Calculations on Li2NpBr6 (space group P-31m, trigonal) with r2SCAN+rVV10 yield an in-plane (ab) hole effective mass of 5.4 m₀ and a c-axis hole effective mass of 1.1 m₀. With r²SCAN, we obtain for Ba2HfNbN4 (space group P4mm, tetragonal) an interband contribution to ε2 at 0.5 eV of 3.4, an interband contribution to ε2 at 0.75 eV of 2.0, an interband contribution to ε2 at 1 eV of 4.2, an interband contribution to ε2 at 1.25 eV of 3.5, an interband contribution to ε2 at 1.5 eV of 3.3 and an interband contribution to ε2 at 2 eV of 1.4. Calculations on Cs3I2Cl (space group P-3m1, trigonal) with r2SCAN+rVV10 shifted to the HSE06 gap yield a static refractive index n(0) of 1.67, an ε∞ of 2.80, a refractive index at a wavelength of 589 nm of 1.71, a static electronic birefringence of 0.007, a birefringence Δn at 589 nm of 0.008 and an Abbe number Vd of 30. Calculations on Y4CAsSe2 (space group P2/m) with r²SCAN yield an average Bader volume of Y of 15.3 Å^3, an average Bader volume of C of 23.3 Å^3, an average Bader volume of As of 31.1 Å^3 and an average Bader volume of Se of 31.7 Å^3. With r2SCAN+rVV10, we obtain for C12H8Br2GeN2 (space group C2/c, monoclinic) a distance to the convex hull of 217 meV/atom, a cohesive energy Ec of 5.18 eV atom⁻¹ and a density ρ of 2.35 g/cm3. Calculations on La5As2O10Br (space group C2/m) with r2SCAN + SOC yield a spin-splitting energy ΔE (VB) of 0.00 meV, a linear-in-k valence-band spin-splitting parameter of 0.00 eV Å, a spin splitting of the conduction band of 0.00 meV and a spin-splitting coefficient αCB of 0.00 eV Å. With r²SCAN, we obtain for La2YRh4Sb3 (space group P-4m2, tetragonal) a worst-axis ρ0λ of 33.6 ×10⁻¹⁶ Ω m² and a current spin polarization of 9 %. With r2SCAN+U, we obtain for Mg4Co5Te3O18 (space group C2/c) a total magnetic moment per atom of 0.00 μB per atom. With r2SCAN+rVV10, we obtain for melt-quenched amorphous B0.45N0.4H0.1C0.05 (ρ = 2.497 g/cm³) (remark: a learned potential made the glass; this method failed its lab check; its conductivities tend to be low) a thermal conductivity (Allen-Feldman, 100 K) of 0.433 W/(m K), a thermal conductivity (Allen-Feldman, 150 K) of 0.771 W/(m K), a thermal conductivity (Allen-Feldman, 200 K) of 1.10 W/(m K), a thermal conductivity (Allen-Feldman, 250 K) of 1.39 W/(m K), a thermal conductivity (Allen-Feldman, 400 K) of 2.02 W/(m K) and a thermal conductivity (Allen-Feldman, 500 K) of 2.27 W/(m K). With r2SCAN with HSE06 band edges, we obtain for an Al atom occupying a Ge lattice site (Al_Ge) in Ge2SiO6 (space group C2/c, monoclinic) (remark: further charges may be stable) a luminescence band width at room temperature for capture of an electron by the defect with charge 0 of 0.83 eV. Calculations on ZnBeO2 (space group I-42d, tetragonal) with HSE yield a computed energy gap of 4.62 eV. Calculations on CsLaP4O12 (space group P21, monoclinic) with r²SCAN yield an average Bader charge of Cs of 0.93 e, an average Bader charge of La of 2.39 e, an average Bader charge of P of 3.87 e and an average Bader charge of O of -1.57 e. With r2SCAN+rVV10, we obtain for Tl3TaS4 (space group I-43m, cubic) (remark: without LO-TO splitting) a highest Γ-point phonon frequency of 428 cm^-1. With r²SCAN, we obtain for Mg2TaN3 (space group C2/c, monoclinic) a single-crystal elastic constant C11 of 295 GPa, a single-crystal elastic constant C12 of 101 GPa, a single-crystal elastic constant C13 of 80.9 GPa, a single-crystal elastic constant C22 of 208 GPa, a single-crystal elastic constant C23 of 138 GPa and a single-crystal elastic constant C33 of 297 GPa. Calculations on Ag3Sn (space group Pm-3m, cubic) with PET-OMAD-S (machine-learned potential) yield a GH of 22.99 GPa, a Young's modulus E in the Hill approximation of 64.45 GPa, a C11 of 131.4 GPa, a C12 of 98.08 GPa, a C44 of 28.50 GPa and a maximum zone-centre phonon frequency ω_max of the modelled cell of 171.3 cm^-1. Experiment gives Ag3Sn (Pmmn) a Young's modulus of 78.9 GPa (nanoindentation). Calculations on Hf4FeN2 (space group Cmcm, orthorhombic) with r²SCAN yield a Fe spin moment magnitude (with SOC) of 1.34 μB. Calculations on Tl2U2O7 (space group C2/m) with r²SCAN yield a computed energy gap of 1.73 eV. With GW (G0W0@r2SCAN), we obtain for tetragonal yttrium pyrogermanate a computed minimum direct band gap of 6.71 eV, a Z_VBM of 0.78, a quasiparticle weight at the conduction band minimum of 0.84, a computed band gap with SOC of 6.70 eV and a computed direct gap Eg,dir with spin-orbit coupling included of 6.70 eV. Calculations on Bi3Se4 (space group C2/m) with r2SCAN+rVV10 yield a worst-axis ρ0λ of 113 ×10⁻¹⁶ Ω m². With r2SCAN+rVV10, we obtain for K2NaBiBr6 (space group P21/c, monoclinic) a formation energy of -1.51 eV atom⁻¹. Calculations on vanadyl molybdate (space group Cm, monoclinic) with r2SCAN+U+rVV10 shifted to the HSE06 gap yield a computed absorption onset relative to the band gap of 0.14 eV and a direct optical absorption onset E_onset at 10 μm⁻¹ of 1.73 eV. With HSE, we obtain for LaYSbBi (space group R3m, rhombohedral) (-1% uniaxial strain along [11-20]) a computed energy gap of 0.00 eV. Calculations on La4AgZn (space group P4/mmm, tetragonal) with r²SCAN yield a μ_0M_s of 0.14 T and a spin polarization P at the Fermi energy of -8 %. With r²SCAN, we obtain for Cr2Co5Ir (space group Amm2, orthorhombic) a DOS at the Fermi level (SOC included) of 0.58 per eV per atom and an atomization energy per atom with SOC of 4.52 eV atom⁻¹. Calculations on RbNa3Au2Sb2 (space group Pm) with HSE yield a computed minimum direct band gap of 1.16 eV, a computed band gap with SOC of 0.68 eV and a computed direct gap Eg,dir with spin-orbit coupling included of 1.06 eV. Calculations on rhenium hexachloride (space group P-31m, trigonal) (+2% biaxial strain in the (0001) plane) with rev-vdW-DF2 yield a total magnetic moment per atom of 0.14 μB per atom. Calculations on Hf4AgCu (space group P4/mmm) with SevenNet-0 (machine-learned potential) yield a lowest q = 0 optical phonon frequency ν_opt (minus sign if imaginary) of 44.84 cm^-1. With r2SCAN+U, we obtain for FeHPO4 (space group Pnma, orthorhombic) a total magnetic moment per atom of 0.00 μB per atom. With r2SCAN+U, we obtain for VO2 (space group Cc) an energy separation between the spin-up and spin-down valence band maxima of 1.68 eV and an E_CBM(opposite spin) − E_CBM of 0.87 eV. Calculations on Sr2Ag3Al(20-1) (space group Cm, monoclinic) with r²SCAN yield a surface energy of 0.59 J m⁻². Calculations on Pd2Ge (space group P4/nmm, tetragonal) (-1.2% biaxial strain in the (001) plane) with r²SCAN yield a cell length a of 3.762 angstrom, a cell parameter along the c axis of 6.482 angstrom, a density ρ of 10.33 g/cm3, a mean NN distance of 2.452 angstrom, a shortest center-to-vertex distance in the Pd coordination polyhedron of 2.415 angstrom and a maximum first-shell bond length around palladium of 3.035 angstrom. In the lab, unstrained Pd2Ge (Fe2P type, P-62m) shows a density of 10.69 g/cm³ (X-ray density). With r²SCAN, we obtain for BaInF6 (space group P2/c) a 2p orbital population per F atom (occupied states) of 5.6 and an occupied F 2p band centre relative to the VBM of -1.30 eV.